[r2SCAN meta-GGA] ZnNiTi2 (space group Pmma, no. 51): E_hull = 41 meV per atom, E_coh = 4.16 eV atom⁻¹, total DOS at the Fermi energy = 0.60 per eV per atom, γ_bare = 5.64 mJ/(mol K²), density = 6.32 g/cm^3
[GGA-PBEsol] CsCl-type nickel monoaluminide (NiAl): isotropically averaged linear thermal expansion coefficient (TEC) at 300 K = 11.75 ×10⁻⁶ K⁻¹, thermodynamic Grüneisen parameter γ_th at 300 K = 1.921, C_p(300 K) = 45.88 J/(mol K); vs measured: linear thermal expansion coefficient = 15 10⁻⁶/K, heat capacity = 45.9 J/(mol K) (300 K)
[harmonic phonons in HSE06 (as a correction to r2SCAN's)] olivine-type beryllium aluminum oxide (BeAl2O4): S_vib (298 K, HSE06) = 65.1 J/(mol K), heat capacity at 298 K in the harmonic approximation (HSE06) = 103.6 J/(mol K), HSE06 ratio of the top to the bottom of the first phonon gap (1 if gapless) = 1, ω_max(Γ) (HSE06, no LO-TO splitting) = 975 1/cm, HSE06 imaginary soft-mode frequency (most negative value, 0 if none) = 0 1/cm, HSE06 frequency of the softest zone-centre optic mode (negative when imaginary) = 161 1/cm; vs measured: standard entropy = 66.3 J/(mol K) (at 298 K, from the measured heat capacity), heat capacity = 105.4 J/(mol K) (298.15 K, evaluated compilation)
[r2SCAN meta-GGA] In9Ir2Ba (space group P6/mmm, no. 191): phonon entropy S_ph(50 K) = 107 J/(mol K), phonon entropy S_ph(100 K) = 250 J/(mol K), phonon entropy S_ph(200 K) = 434 J/(mol K), phonon entropy S_ph(298 K) = 550 J/(mol K), phonon entropy S_ph(600 K) = 756 J/(mol K), phonon entropy S_ph(1000 K) = 908 J/(mol K)
[r2SCAN meta-GGA] Rh6BSb2 (space group C2/m, no. 12): E_hull = 0.0 meV per atom, E_coh = 5.23 eV atom⁻¹, total DOS at the Fermi energy = 0.70 per eV per atom, γ_bare = 14.85 mJ/(mol K²), density = 11.09 g/cm^3, formation enthalpy with spin-orbit coupling = -0.348 eV atom⁻¹
[r2SCAN+rVV10] SnCdAg2Te2Se2 (space group Fmm2, no. 42): phonon entropy S_ph(50 K) = 88.8 J/(mol K), phonon entropy S_ph(100 K) = 179.2 J/(mol K), phonon entropy S_ph(200 K) = 300.0 J/(mol K), phonon entropy S_ph(298 K) = 376.0 J/(mol K), phonon entropy S_ph(600 K) = 513.6 J/(mol K), phonon entropy S_ph(1000 K) = 615.2 J/(mol K)
[r2SCAN meta-GGA] Cu2BaO3 (space group Cmmm, no. 65): phonon entropy S_ph(50 K) = 13.2 J/(mol K), phonon entropy S_ph(100 K) = 45.0 J/(mol K), phonon entropy S_ph(200 K) = 105.6 J/(mol K), phonon entropy S_ph(298 K) = 153.0 J/(mol K), phonon entropy S_ph(600 K) = 247.8 J/(mol K), phonon entropy S_ph(1000 K) = 322.2 J/(mol K)
[r2SCAN meta-GGA] Rh3HfSc2 (space group P4/mmm, no. 123): E_hull = 11 meV per atom, E_coh = 6.14 eV atom⁻¹, total DOS at the Fermi energy = 0.66 per eV per atom, γ_bare = 9.36 mJ/(mol K²), density = 9.46 g/cm^3, formation enthalpy with spin-orbit coupling = -1.022 eV atom⁻¹
[r2SCAN meta-GGA] AlAu3Pd4 (space group I4/mmm, no. 139): E_hull = 8 meV per atom, E_coh = 4.15 eV atom⁻¹, total DOS at the Fermi energy = 0.18 per eV per atom, γ_bare = 3.44 mJ/(mol K²), density = 13.81 g/cm^3, formation enthalpy with spin-orbit coupling = -0.377 eV atom⁻¹
[r2SCAN+rVV10] Tl2AgPdCl6 (space group I4/m): E_hull = 0.0 meV per atom, E_coh = 2.96 eV atom⁻¹, total DOS at the Fermi energy = 0.17 per eV per atom, γ_bare = 4.1 mJ/(mol K²), density = 5.67 g/cm^3, formation enthalpy with spin-orbit coupling = -0.903 eV atom⁻¹
[r2SCAN, harmonic] InCdBeAgPo4 (space group I-4, no. 82): r2SCAN upper-to-lower edge frequency ratio of the lowest phonon band gap (1 if no gap) = 1.08, ZPVE (r²SCAN) = 21.9 meV per atom, entropy of lattice vibrations at 298 K at the r2SCAN level = 381.6 J/(mol K)
[PET-MAD, harmonic, at constant volume, on a structure that the potential relaxed and DFT didn't] Ir4Ge3 (space group P21/m, no. 11): MLIP harmonic C_V(298 K) = 166.6 J/(mol K)
[PBEsol+DMFT] AuFeSb4 (space group P2/m, no. 10): electronic specific-heat coefficient γ = 10.590 mJ/(mol K²)
[r2SCAN meta-GGA] AgCa2Sr8 (space group Immm, no. 71): E_hull = 54 meV per atom, E_coh = 1.95 eV atom⁻¹, total DOS at the Fermi energy = 0.72 per eV per atom, γ_bare = 18.6 mJ/(mol K²), density = 2.72 g/cm^3
[PBEsol+DMFT] Fe5B2Ge (space group I4/mcm, no. 140): electronic specific-heat coefficient γ = 119.68 mJ/(mol K²)
[PBEsol+DMFT] Al4Pt2Ru (space group R-3m, no. 166): electronic specific-heat coefficient γ = 4.564 mJ/(mol K²)
[r2SCAN meta-GGA] Ga4RhRu2La (space group R-3m, no. 166): E_hull = 88 meV per atom, E_coh = 4.69 eV atom⁻¹, total DOS at the Fermi energy = 0.69 per eV per atom, γ_bare = 13.12 mJ/(mol K²), density = 8.67 g/cm^3
[r2SCAN meta-GGA] MnBAsO (space group Pmc21, no. 26): E_hull = 428 meV per atom, E_coh = 4.66 eV atom⁻¹, total DOS at the Fermi energy = 0.13 per eV per atom, γ_bare = 1.20 mJ/(mol K²), density = 4.40 g/cm^3
[r2SCAN+rVV10] PuRb2Br4 (space group C2/m, no. 12): E_hull = 21 meV per atom, E_coh = 3.52 eV atom⁻¹, total DOS at the Fermi energy = 0.09 per eV per atom, γ_bare = 1.54 mJ/(mol K²), density = 4.91 g/cm^3, formation enthalpy with spin-orbit coupling = -1.853 eV atom⁻¹
[r2SCAN+rVV10] AuLa4Br5 (space group C2/m, no. 12): E_hull = 33 meV per atom, E_coh = 4.52 eV atom⁻¹, total DOS at the Fermi energy = 0.45 per eV per atom, γ_bare = 10.5 mJ/(mol K²), density = 5.73 g/cm^3, formation enthalpy with spin-orbit coupling = -1.719 eV atom⁻¹
[a learned potential, harmonic, at constant volume, without any electrons' part, on a structure that the potential relaxed and DFT didn't] Ga4Zn2Ba3 (space group Cmmm, no. 65): MLIP harmonic C_V(298 K) = 219.6 J/(mol K)
[r2SCAN+rVV10] ZnHoCsTe3 (space group Cmcm, no. 63): heat capacity at constant volume (50 K) = 85.2 J/(mol K), heat capacity at constant volume (100 K) = 125.4 J/(mol K), heat capacity at constant volume (200 K) = 142.8 J/(mol K), heat capacity at constant volume (298 K) = 146.4 J/(mol K), heat capacity at constant volume (600 K) = 148.8 J/(mol K), heat capacity at constant volume (1000 K) = 149.4 J/(mol K)
[r2SCAN+rVV10] non-crystalline Zn0.75Sn0.2In0.05O1.23 (remark: a learned potential made the glass): vibrational entropy (300 K) = 2.73 k_B per atom, zero-point energy (ZPE) = 60.1 meV per atom
[r2SCAN meta-GGA] KNaTiO3 (space group C2/c): heat capacity at constant volume (50 K) = 22.2 J/(mol K), heat capacity at constant volume (100 K) = 57.6 J/(mol K), heat capacity at constant volume (200 K) = 99.0 J/(mol K), heat capacity at constant volume (298 K) = 119.4 J/(mol K), heat capacity at constant volume (600 K) = 140.4 J/(mol K), heat capacity at constant volume (1000 K) = 145.8 J/(mol K)